DFT results

In experiments on C6H7ClO4S (P212121), the volume is 10.61 Å³/atom (100 K, diffraction). r²SCAN+rVV10 predicts that C₆H₇ClO₄S (P2₁2₁2₁, No. 19) has a volume of 10.1 Å³/atom.
r2SCAN gives LaCu₅Ga₇ (Imm2, No. 44) a bulk modulus of 104 GPa.
Experimentally, FeCo (Pm-3m) has a bulk modulus of 188 GPa (300 K). r2SCAN gives CsCl-type FeCo a bulk modulus of 201 GPa.
HSE06 predicts that Ba₂SrIn₂As₄ (C2/m, No. 12) (biaxially strained by +2.4% in the (001) plane, cell otherwise fixed) has a calculated smallest direct gap of 0.720 eV, an energy relative to the unstrained cell of 9.835 meV/atom and a mean in-plane stress, positive in tension of 2.111 GPa.
r2SCAN gives YSc₂Au₄In (R3̄m, No. 166) a reflectance (450 nm) of 46 %, a reflectance (550 nm) of 56 %, a reflectance (633 nm) of 62 % and a reflectance (650 nm) of 62 %.
BEEF-vdW predicts that Sn₄BiTe₅(110) (I4/m, No. 87) (t_film = 21.1 Å) has a work function of 3.94 eV.
MACE-MPA-0 (machine-learned potential) gives RbKNaAs (F4̄3m, No. 216) a lowest optical phonon at the zone centre (negative if imaginary) of 71.36 cm⁻¹.
HSE06 predicts that MnZnF₄ (C2/c, No. 15) has a net magnetic moment of 0.83 μB/atom.
r²SCAN+D4 predicts that Er4C2O (R-3m) has a volume of 17.6 Å³/atom.
r²SCAN+rVV10 with HSE06 band edges predicts that the In₄Sn₃O₁₂(001)/LaOS(111) heterojunction has a valence offset (film less substrate) of -2.64 eV and a conduction offset (film less substrate) of -2.37 eV.
r2SCAN gives TaW₃Mo₄(010) (Immm, No. 71) (t_film = 4.5 Å) a mean distance to the nearest neighbour of 2.584 Å, a distance between the film's outermost nuclei of 2.583 Å and a shortest distance between two atoms of 2.513 Å.
r2SCAN predicts that V2Fe2Co2GeSi (P-4m2) has a colour CIELAB (L*) of 84, a colour CIELAB (a*) of -2, a colour CIELAB (b*) of 0.00 and a colour CIELAB (C*) of 2.
r²SCAN+rVV10 shifted to the HSE06 gap predicts that C14H10Cu2N6O (Pc) has a calculated onset above band gap of 0.04 eV, an onset of direct absorption at 10 per μm of 2.40 eV, a direct absorption at 589 nm of 0.00 per μm and an efficiency of an ideal solar cell 0.5 μm thick by direct absorption of 15.9 %.
r²SCAN+rVV10 gives MgSiS3 (P21/m) (at 300 K) a frequency below which heat is carried (50%) of 63 cm-1 and a frequency below which heat is carried (90%) of 212 cm-1.
r2SCAN gives FePd2Pt6 (P42/mnm) an electrons per atom (filled shells, Fe 3d) of 6.3, a band centre from the Fermi level (filled shells, Fe 3d) of -4.13 eV, an electrons per atom (filled shells, Pd 4d) of 9.2, a band centre from the Fermi level (filled shells, Pd 4d) of -3.10 eV, an electrons per atom (filled shells, Pt 5d) of 9.0 and a band centre from the Fermi level (filled shells, Pt 5d) of -3.35 eV.
HSE06 + SOC gives Ba3Bi2O6 (I4/mmm) a undoped conductivity over relaxation time (a, 600 K) of 0.0013 ×10¹⁸ per Ω m s and a undoped conductivity over relaxation time (a, 900 K) of 0.048 ×10¹⁸ per Ω m s.